Simulation summary

| compound | space group | case | theory | volume [Å³/atom] | experimental value |
|---|---|---|---|---|---|
| Y$_{0.75}$La$_{0.25}$CoO$_{3}$ | Pnma | randomly substituted solid solution | r2SCAN+U | 11.3 | - |
| VNi$_{2}$Al$_{2}$Ga | I4/mmm | - | PET-OMat-S (machine-learned potential) | 12.8 | - |
| LaFe$_{4}$B | P6/mmm | - | DFT-r2SCAN | 14.0 | - |
| SrLaZn$_{2}$Si$_{2}$ | P-3m1 | ε$_{biax}$ = +0.75% in the (0001) plane | BLYP | 24.8 | - |
| PdTe$_{4}$ | Pmna | - | r2SCAN+rVV10 | 28.1 | - |
| WGaAl$_{2}$ | I4/mmm | - | DFT (LDA) | 14.6 | - |
| NbV$_{2}$Sn | Ama2 | - | DFT-r2SCAN | 16.7 | - |
| Pd$_{4}$Cd$_{3}$Al | I4/mmm | - | DFT (LDA) | 15.5 | - |
| SrCoHgGa2 | P4/mmm | - | revTPSS | 21.0 | - |
| Tl$_{2}$CuVSe$_{4}$ | C2 | - | r2SCAN+rVV10 | 26.3 | - |
| Na$_{3}$SbO$_{3}$ | I-43m | - | DFT-r2SCAN | 15.1 | - |
| Ti2In | Cmcm | - | r2SCAN+SOC | 18.4 | - |
| Ga$_{2}$Se$_{2}$Te | I4$_{1}$md | ε$_{biax}$ = +1.5% in the (001) plane | DFT-HSE06 | 30.0 | unstrained Ga2Se2Te (I41md): volume 28.26 Å³/atom (diffraction) |
| ScPtCd | I4mm | - | TM | 18.2 | - |
| Hf3ZrSe6 | R-3 | - | DFT-r2SCAN | 23.2 | - |
| MgMo3S4 | P-1 | - | r2SCAN+rVV10 | 17.5 | - |
| CsCl-type CaPd | Pm-3m | - | DFT-r2SCAN | 21.5 | - |
| CsNa$_{2}$Bi | Pmmn | - | r2SCAN+rVV10 | 39.8 | - |
| ordered SrBr$_{0.25}$Cl$_{1.75}$ | Pm | - | DFT-r2SCAN | 31.0 | - |
| SnV$_{6}$O$_{12}$ | R-3 | - | DFT-r2SCAN | 10.0 | - |
| CaMgRuH$_{6}$ | F-43m | - | DFT-r2SCAN | 9.2 | - |
| Cu2CdSiSTe2Se | Cm | - | DFT-PBEsol | 23.6 | - |
| Y3GaSe2 | Immm | -2% biaxial strain in the (001) plane | DFT-HSE06 | 23.9 | - |
| LaCu$_{9}$Al$_{4}$ | I4/mcm | - | DFT-r2SCAN | 14.3 | - |
| HfTa$_{2}$B$_{2}$ | P4/mbm | - | DFT-r2SCAN | 13.1 | - |
| C$_{6}$H$_{15}$N$_{3}$OP$_{2}$ | P-3 | - | r2SCAN+rVV10 | 8.7 | volume 9.28 Å³/atom (173 K, diffraction) |
| Ti$_{5}$NbBi$_{2}$ | P-4m2 | - | DFT-r2SCAN | 18.8 | - |
| Sr$_{2}$WO$_{4}$ | I4/mmm | ε$_{biax}$ = +2% in the (100) plane | vdW-DF3-opt2 | 14.4 | - |
| AlSiP | Pmn21 | - | r2SCAN+rVV10 | 20.4 | - |
| Ba$_{2}$MgBi$_{2}$ | Cmc2$_{1}$ | -1.6% axial strain in the [010] direction | PET-OMat-S (machine-learned potential) | 41.2 | - |
| A15 Zr$_{3}$Au | Pm-3n | - | optB86b-vdW | 20.6 | volume 20.64 Å³/atom (diffraction) |
| LaCo$_{6}$As$_{2}$ | P4/mmm | - | PET-OMat-S (machine-learned potential) | 14.7 | - |